formula  symmetry  case  functional  calculated band gap [eV]  experimental value
TaNbN2  P-6m2  1 + 1 superlattice  LDA  0.0  -
LiCuS  P4/nmm  -  HSE  2.3  LiCuS (phase not stated): optical gap 2.5 eV (forbidden direct transition assumed, sputtered film, optical transmission and reflection)
BaSr$_{5}$O$_{6}$  #65  -  HSE  4.0  -
Cu$_{2}$O  #224  at p = 8 GPa  LDA  0.7  Cu2O (Pn-3m) at ambient pressure: band gap 2.0 eV (bulk)
CaZn2P2  P-3m1  -1% uniaxial strain along [0001]  RPBE+D3  0.9  -
SrSiAs2  I-42d  -  HSE  1.4  -
spinel Li$_{2}$MoO$_{4}$  -  -  GGA-PBEsol  3.9  -
Sr$_{4}$Zr$_{3}$(CN$_{2}$)$_{10}$  #7  -  HSE  3.4  -
InI  #63  at p = 3 GPa  PBE0  1.4  -
Cd(OH)$_{2}$  #36  -  r²SCAN+D4  2.1  Cd(OH)2 (P-3m1): band gap 4.45 eV (nanostructure, 40 nm, optical absorption)
Zn3CdO4  Pm-3m  -  LDA  0.0  Zn3CdO4 (alloy, P63mc): band gap 2.46 eV (film, near-band-edge luminescence)
TiCl$_{3}$  #12  -  r²SCAN+U+rVV10  1.7  -
LiHgAs$_{2}$O$_{6}$  #148  -  DD-r²SCANH with spin-orbit coupling  4.7  -
BaPdH$_{4}$  #71  -  r²SCAN+rVV10  2.4  -
Ca$_{2}$MgF$_{6}$  #149  -  HSE  9.1  -
LaPO4  I-42m  -  HSE  6.8  LaPO4 (P21/c): band gap 8.7 eV
ThOCl  #166  -  r²SCAN+rVV10  1.1  -
GeIn  Pm-3m  -  GGA-PBE  0.0  -
NaBeSb  P63/mmc  -  HSE  1.5  -
Ca$_{3}$NiMn$_{6}$O$_{16}$  #8  -  HSE  3.4  -
NaH2S(SeH)  P21  -  DD-RSH-CAM with spin-orbit coupling  5.0  -
Ag$_{2}$Nb$_{4}$O$_{11}$  #9  -  GW (G0W0@r²SCAN)  3.8  Ag2Nb4O11 (R3c): band gap 3.1 eV
YMg  R-3m  -  LDA  0.0  -
MgCdSe$_{2}$  #156  -  HSE  2.4  -